antifluorite K2OsBr6: calculated and measured properties

### Lattice constant a
| source | value | notes |
|---|---|---|
| PBEsol | 10.21 Å | calculated |
| r²SCAN | 10.35 Å | calculated |
| measured | 10.3 Å | K2PtCl6 type |
| measured | 10.32 Å | K2PtCl6 type (J1_1) |

### Volume
| source | value | notes |
|---|---|---|
| PBE | 32.5 Å³/atom | calculated |
| r²SCAN | 30.76 Å³/atom | calculated |
| PET-OMat-S (machine-learned potential) | 32.58 Å³/atom | calculated |
| PBEsol | 29.53 Å³/atom | calculated |
| LDA | 27.26 Å³/atom | calculated |
| MACE-MPA-0 (machine-learned potential) | 33.7 Å³/atom | calculated |
| measured | 30.35 Å³/atom | diffraction |